First-principles data

Task: estimate the GGA-PBEsol result for O1 Zn1.
Answer: calculated energy band gap 0.72 eV
In the lab, it shows a band gap of 3.2 eV (300 K).

Q: What does our DFT code (PBE-D3) give for SiO2 zeolite of ITW topology containing 1 CF2 bridges?
A: The static dielectric constant (k value) is 3.47, the H2O binding energy is 38.2 kJ mol⁻¹ and the mass density (ρ) is 1.92 g/cm3.

Q: What does HSE06@PBE give for Al1 N1 ((0001) biaxial strain, ε = +3%)?
A: The calculated energy band gap is 4.88 eV.
In experiments on unstrained Al1 N1 (wurtzite, P63mc), the band gap is 6.2 eV (300 K, direct).

Q: What does PET-OMAD-S (machine-learned potential) give for rhombohedral Sb in R-3m, #166 ((0001) biaxial strain, ε = +2%)?
A: The strain energy is 6.229 meV per atom and the mean in-plane stress σ_∥ (positive = tensile) is 1.637 GPa.

Task: estimate the GFN1-xTB (tight binding) result for Ru (pressure: 1.5 GPa) (remark: without LO-TO splitting).
Answer: top zone-centre optical mode 207 cm^-1

Task: estimate the r²SCAN result for Cs4Ag2F11 in P4mm.
Answer: ρ_calc 4.33 g/cm3 and atomization energy per atom 3.14 eV/atom

Q: What does r²SCAN give for K3Na2AlO4 in P1?
A: The ρ_calc is 2.60 g/cm3, the energy above the convex hull of competing phases is 19 meV per atom and the atomization energy per atom is 3.88 eV/atom.

Q: What does HSE give for Cu1 In1 O2 in R3m, #160?
A: The calculated energy band gap is 0.00 eV.

Task: estimate the Tersoff (force field) result for diamond (C) ((001) biaxial strain, ε = -2%).
Answer: strain energy 17.48 meV per atom and mean in-plane stress σ_∥ (positive = tensile) -25.61 GPa

Q: What does GGA-PBEsol give for In1 P1 (ε_[111] = -2%, uniaxial)?
A: The lowest q = 0 optical phonon frequency ν_opt (minus sign if imaginary) is 298.6 cm^-1.

Task: estimate the r²SCAN result for LiHgZr2Te4 in P-3m1.
Answer: ρ_calc 6.31 g/cm3, atomization energy per atom 3.76 eV/atom and D(E_F) 0.35 per eV per atom

Task: estimate the r2SCAN+rVV10 result for Zr2CS MAX phase in P63/mmc.
Answer: net spin moment 0.00 Bohr magnetons per atom

Task: estimate the HSE result for monoclinic ScOF in P21/c.
Answer: E_f -3.95 eV/atom

Q: What does r²SCAN give for Ca1 Li6 O6 Pb2 in R-3, #148?
A: The conduction-band density of states effective mass is 4.59 m_0, the lightest principal electron mass is 0.87 m_0, the maximum directional electron effective mass is 2.88 m_0, the energy separation to the next conduction band at the CBM is 1.46 eV, the hole density-of-states effective mass is 14.61 m_0 and the lowest hole effective mass in any crystal direction is 4.43 m_0.

Q: What does PBEsol on HSE06 bands+SOC give for 2H-SiC in P63mc, #186 ((10-10) biaxial strain, ε = +1%)?
A: The orientation-averaged electron mobility at room temperature is 1578 cm²/(V s), the average electron mobility in the strained plane at room temperature is 1728 cm²/(V s), the out-of-plane component of the electron mobility μ_n under in-plane strain (300 K) is 1280 cm²/(V s), the one-third of the trace of the hole mobility tensor at room temperature is 287.2 cm²/(V s), the mean in-plane hole mobility at room temperature (plane of strain) is 158.2 cm²/(V s) and the hole mobility μ_h normal to the plane of strain at room temperature is 545.1 cm²/(V s).
Measurements on unstrained SiC (4-layer polytype, P63mc) find an electron mobility of 900 cm²/(V s) (300 K, handbook's upper value for pure samples). Measurements on unstrained SiC (6H, P63mc) find a hole mobility of 40 cm²/(V s) (300 K, drift mobility).

Task: estimate the DFT-LDA result for V_K^{0} in Cd1 K1 Sb1 in P4/nmm, #129 (supercell size: 24 atoms, reference: pure elements) (remark: doubtful: it includes the strain energy of another functional's geometry).
Answer: E_form 2.09 eV

Q: What does r2SCAN+rVV10 give for B2 O3 in Cc, #9?
A: The calculated energy band gap is 5.98 eV.
Experimentally, B2 O3 (amorphous) has an optical gap of 7.2 eV.

Q: What does Boltzmann equation in r2SCAN give for scheelite LiYF4?
A: The average κ_L at room temperature (BTE, r2SCAN) is 5.72 W/m·K.
In the lab, it shows a thermal conductivity of 6 W/(m K) (scheelite, 300 K).

Task: estimate the r2SCAN+rVV10 result for Ba2 Ni1 O6 Ti1 in R-3m, #166.
Answer: net spin moment 0.00 Bohr magnetons per atom

Q: What does r²SCAN give for Rh1 Te2 in Pa-3, #205?
A: The net spin moment is 0.00 Bohr magnetons per atom.

Task: estimate the r²SCAN result for Ca2 H6 Li1 Pd1 in Fm-3m, #225.
Answer: ρ_calc 3.31 g/cm3, energy above the convex hull of competing phases 100 meV per atom, atomization energy per atom 2.87 eV/atom and D(E_F) 0.16 per eV per atom

Task: estimate the r²SCAN result for fluorite-type CoSi2 in Fm-3m, #225 (under uniaxial strain of +1.5% in the [001] direction, other dimensions fixed).
Answer: lowest q = 0 optical phonon frequency ν_opt (minus sign if imaginary) 319.1 cm^-1, phonon contribution to the basal-plane electrical resistivity at room temperature 9.557 μΩ-cm, c-axis electron-phonon resistivity at room temperature 9.222 μΩ-cm, EPC constant λ 0.397 and electronic MFP λ_e (T = 300 K) 10.60 nm
In experiments on unstrained CoSi2 (Fm-3m), the resistivity is 24 μΩ cm. In experiments on unstrained CoSi2 (fluorite, Fm-3m), the resistivity is 15 μΩ cm (298 K, approximate).

Q: What does GGA-PBE give for Al1 N2 Sc1 in P-4m2, #115 ((001) biaxial strain, ε = -2.4%)?
A: The lowest q = 0 optical phonon frequency ν_opt (minus sign if imaginary) is 254.7 cm^-1.

Q: What does PET-OMAD-S (machine-learned potential) give for TiCu2Al in Fm-3m (at 16 GPa)?
A: The longitudinal sound velocity v_l (polycrystalline) is 6.524 km s⁻¹, the shear sound speed (polycrystalline) is 3.153 km s⁻¹ and the elastic Debye temperature θ_D is 461.0 K.

Q: What does PET-OMAD-S (machine-learned potential) give for SiSn in P-6m2 (remark: without LO-TO splitting)?
A: The top zone-centre optical mode is 423 cm^-1.

Q: What does r²SCAN give for B4 U1 W1 in Cmmm, #65?
A: The calculated energy band gap is 0.00 eV.

Q: What does PET-OMat-S (machine-learned potential) give for Co1 Cu2 Ti1 in P4mm, #99 (remark: without LO-TO splitting)?
A: The top zone-centre optical mode is 270 cm^-1.

Task: estimate the r²SCAN result for Rh3Pb2Se2 in R-3m.
Answer: average volume per atom 20.1 A^3/atom

Q: What does PET-OMat-S (machine-learned potential) give for Al5 Rh1 Ta2 in P4/mmm, #123?
A: The E_f is -0.27 eV/atom.

Q: What does r²SCAN give for theta-TaN in P-6m2?
A: The ρ_calc is 15.03 g/cm3, the energy above the convex hull of competing phases is 22 meV per atom, the atomization energy per atom is 7.71 eV/atom and the D(E_F) is 0.03 per eV per atom.
In the lab, TaN (hexagonal, P-62m) shows a density of 14.1 g/cm³ (directly measured, not X-ray density) and a cohesive energy of 7.8 eV per atom (atomization enthalpy at 298 K, thermochemical cycle).

Task: estimate the GGA-PBEsol result for NiB in Cmcm (-1.2% biaxial strain in the (100) plane).
Answer: electrical resistivity at 300 K 9.5 μΩ-cm
Measurements on unstrained NiB (Cmcm) find a resistivity of 50 μΩ cm (295 K).

Task: estimate the VASP (PBEsol with hybrid band edges) result for GaAs with 50% GaSb, doped with 10^18.43 cm⁻³ Cd, grown at 550 °C with anion share 0.3.
Answer: log10 of the hole concentration in cm⁻³ 18.43, log10(compensating charge concentration [cm^-3]) 12.89, log₁₀ solid solubility (cm⁻³) 18.44 and chemical potential excess over saturation -0.00292 eV